Computed values

Formula; Symmetry; Functional; Remark; Bulk/shear modulus ratio; Longitudinal sound velocity [km s⁻¹]; Transverse speed of sound [km s⁻¹]; Mean sound speed [km s⁻¹]; Characteristic Debye temperature Θ [K]; κph,min [W/m-K]; experimental value
SrCaAu10; Pmmm; DFT-r2SCAN; metallic, and in good metals electrons carry most of the heat; 3.85; 3.23; 1.42; 1.60; 173; 0.44; -
Ti6FeRu; I4/mmm, tetragonal; DFT-r2SCAN; metallic, and in good metals electrons carry most of the heat; 2.07; 6.18; 3.35; 3.74; 447; 1.2; -
Y2VO5; C2/c, monoclinic; r2SCAN+U; -; 1.92; 5.96; 3.30; 3.68; 454; 1.2; -
FeTe2O5; Pna2_1, orthorhombic; r2SCAN+U; -; 2.15; 4.38; 2.35; 2.62; 316; 0.83; -
V4SiC2; Cmcm, orthorhombic; DFT-r2SCAN; metallic, and in good metals electrons carry most of the heat; 1.91; 8.58; 4.77; 5.31; 714; 2.1; -
Ba6PtAgIn; P312, trigonal; DFT-r2SCAN; metallic, and in good metals electrons carry most of the heat; 2.50; 2.34; 1.20; 1.34; 108; 0.19; -
Ba2Mg2Zn3; C2/m, monoclinic; DFT-r2SCAN; metallic, and in good metals electrons carry most of the heat; 1.78; 3.18; 1.80; 2.00; 201; 0.43; -
MgNiCoF6; P-31c, trigonal; r2SCAN+U; -; 2.23; 6.42; 3.40; 3.80; 509; 1.5; -
LaNi3In6; Pmmn, orthorhombic; DFT-r2SCAN; metallic, and in good metals electrons carry most of the heat; 1.92; 4.17; 2.31; 2.58; 282; 0.66; -
BaCo2O4; Pmmn, orthorhombic; r2SCAN+U; -; 2.63; 6.05; 3.04; 3.41; 439; 1.3; -
Ag5Au6Ge; Immm, orthorhombic; DFT-r2SCAN; metallic, and in good metals electrons carry most of the heat; 6.39; 3.22; 1.16; 1.32; 151; 0.46; -
CaScPt2Ga4; Amm2, orthorhombic; DFT-r2SCAN; metallic, and in good metals electrons carry most of the heat; 2.26; 4.38; 2.31; 2.59; 295; 0.74; -
Zr2RuGa3; P63/mmc; DFT-r2SCAN; metallic, and in good metals electrons carry most of the heat; 1.71; 5.73; 3.28; 3.65; 425; 1.0; -
BaMgMnS3; Cmcm, orthorhombic; DFT-r2SCAN; -; 1.87; 4.75; 2.66; 2.96; 311; 0.70; -
Ti5Co6In; Cmmm, orthorhombic; DFT-r2SCAN; metallic, and in good metals electrons carry most of the heat; 1.69; 6.31; 3.63; 4.03; 503; 1.3; -
ScTiAl2; P4/mmm, tetragonal; DFT-r2SCAN; metallic, and in good metals electrons carry most of the heat; 1.63; 6.93; 4.03; 4.47; 511; 1.2; -
Ti2VTe6; C2/m; r2SCAN+rVV10; metallic, and in good metals electrons carry most of the heat; 1.68; 3.10; 1.78; 1.98; 197; 0.41; -
CaSn2O3; Pnma, orthorhombic; r2SCAN+rVV10; -; 1.69; 3.40; 1.96; 2.17; 247; 0.59; -
Tl5Se2I; I4/mcm; r2SCAN+rVV10; -; 2.10; 2.17; 1.17; 1.31; 123; 0.25; -
Ca4Au5Ga3; Cm; DFT-r2SCAN; metallic, and in good metals electrons carry most of the heat; 2.65; 3.50; 1.75; 1.97; 210; 0.50; -
CaFeP4O12; C2/c, monoclinic; r2SCAN+U; -; 1.74; 5.69; 3.24; 3.60; 456; 1.2; -
Tb2Sn2O7; Fd-3m; DFT-r2SCAN; -; 1.84; 6.45; 3.62; 4.03; 513; 1.4; -
Cr3Al; Pm-3n, cubic; DFT-r2SCAN; metallic, and in good metals electrons carry most of the heat; 1.27; 5.89; 3.66; 4.03; 492; 1.2; -
C6H10EuN3O11P2; C2/c, monoclinic; r2SCAN+rVV10; -; 2.17; 4.54; 2.43; 2.71; 369; 1.1; -
chalcopyrite AgAlS2; I-42d, tetragonal; DFT-r2SCAN; -; 3.42; 5.01; 2.30; 2.59; 278; 0.70; -
LaNiAgSn2; P4/nmm, tetragonal; DFT-r2SCAN; metallic, and in good metals electrons carry most of the heat; 2.29; 4.15; 2.18; 2.44; 259; 0.60; -
YScMgZn; P4mm; DFT-r2SCAN; metallic, and in good metals electrons carry most of the heat; 1.76; 4.96; 2.82; 3.14; 329; 0.73; -
La2CuS4; P2_1/c, monoclinic; DFT-r2SCAN; -; 2.13; 4.59; 2.47; 2.75; 292; 0.67; -
YAg3Zn2; P6_3/mmc, hexagonal; DFT-r2SCAN; metallic, and in good metals electrons carry most of the heat; 3.26; 3.80; 1.77; 2.00; 224; 0.58; -
La8NiAg2; C2/m, monoclinic; DFT-r2SCAN; metallic, and in good metals electrons carry most of the heat; 2.87; 2.79; 1.36; 1.53; 146; 0.31; -
AuTe2I; Pmma, orthorhombic; r2SCAN+rVV10; metallic, and in good metals electrons carry most of the heat; 2.60; 2.76; 1.39; 1.56; 148; 0.31; Debye temperature 140 K (calorimetric, heat capacity from 0.7 to 100 K)
(C3H5ON2)(NO3); Cc; r2SCAN+rVV10; -; 1.99; 4.42; 2.42; 2.70; 387; 1.2; -